Calculated properties

K₂TcI₄Cl₂ in No. 12 by r²SCAN+rVV10 => mean electron mass 6.40 electron masses
Cs2CuBr2Cl2 in Cmce by r²SCAN+U+rVV10 => net moment 0.14 μB per atom
CaZnO₂ in No. 152 by r2SCAN meta-GGA => strongest Raman line 139 cm-1, strongest Raman line percent of area 35, strongest Raman line efficiency 39 ×10⁻⁹ per cm per sr, total Raman efficiency 110 ×10⁻⁹ per cm per sr, mean electronic permittivity 3.63
C15H11BrO3S in P-1 by r²SCAN+rVV10 => volume 10.4 Å³ per atom
V5Si3 in P63/mcm, Fe substituting for V (8-fold site), 1 in 20 by PBEsol+DMFT => largest lasting moment of a d shell in the paramagnet 0.525 μB, largest instantaneous moment of a d shell 1.974 μB
Co2AlB2 in Cmmm by r2SCAN meta-GGA => plasma frequency 3.66 eV, rms Fermi velocity 3.55 ×10⁵ m/s, resistivity times mean free path 13.7 ×10⁻¹⁶ Ω m², lowest plasma frequency 2.49 eV, highest plasma frequency 4.19 eV, resistivity times mean free path along best axis 10.6 ×10⁻¹⁶ Ω m²
CrO₂F₂ in No. 14 by r²SCAN+rVV10 => gap slope with pressure -72.4 meV/GPa, computed gap slope with log volume 1.40 eV, computed least direct gap slope with log volume 1.44 eV, hydrostatic bulk modulus 19.4 GPa
Pb₄Sn₂S₂Te₃Se in No. 38 by DFT (PBEsol) (remark: doubtful: the gap is so narrow that the bands may be inverted) => hole mass (harmonic mean over directions) 0.133 m_e
KCoUN3 in P21/m by r2SCAN meta-GGA => mean electron mass 10.00 electron masses
KLiZnP₂O₇ in No. 26 by r2SCAN meta-GGA => electrons per atom (filled shells, K 3p) 6.0, band centre from the valence band top (filled shells, K 3p) -11.30 eV, electrons per atom (filled shells, Zn 3d) 9.9, band centre from the valence band top (filled shells, Zn 3d) -3.89 eV, electrons per atom (filled shells, P 3p) 1.1, band centre from the valence band top (filled shells, P 3p) -5.04 eV
Ga₂GeTe in No. 115 by r²SCAN+rVV10 => energy of formation -0.21 eV per atom
ferroelectric orthorhombic HfO₂, nearest-neighbor Si_Hf–Oᵢ pair by HSE06 hybrid DFT (remark: shallow levels aren't counted) => highest stable charge 2 e
stannite Cu₂CoSiS₄ by PBEsol+DMFT (remark: not the ground state) => largest lasting moment of a d shell in the paramagnet 2.812 μB, largest instantaneous moment of a d shell 2.858 μB
RbNa₂Sn₂Br₇ in No. 44 by r²SCAN+rVV10 => mean electron mass 0.31 electron masses
LaAgBi2 in P4/nmm by r²SCAN+rVV10 => plasma frequency 4.46 eV, rms Fermi velocity 7.52 ×10⁵ m/s, resistivity times mean free path 23.7 ×10⁻¹⁶ Ω m², lowest plasma frequency 1.63 eV, highest plasma frequency 5.33 eV, resistivity times mean free path along best axis 17.4 ×10⁻¹⁶ Ω m²
LaMnSi₂ in No. 62 by r2SCAN meta-GGA => largest spin moment within a sphere 3.39 μB, mean spin splitting in the top 1 eV of filled states 0.044 eV, mean spin splitting in the bottom 1 eV of empty states 0.052 eV, largest spin polarisation of a current 6 %, best other order less best altermagnet 27 meV per magnetic atom [experimental value: LaMnSi2 (Cmcm): ordered moment = 2.07 μB (for Mn, 2 K, neutron powder diffraction)]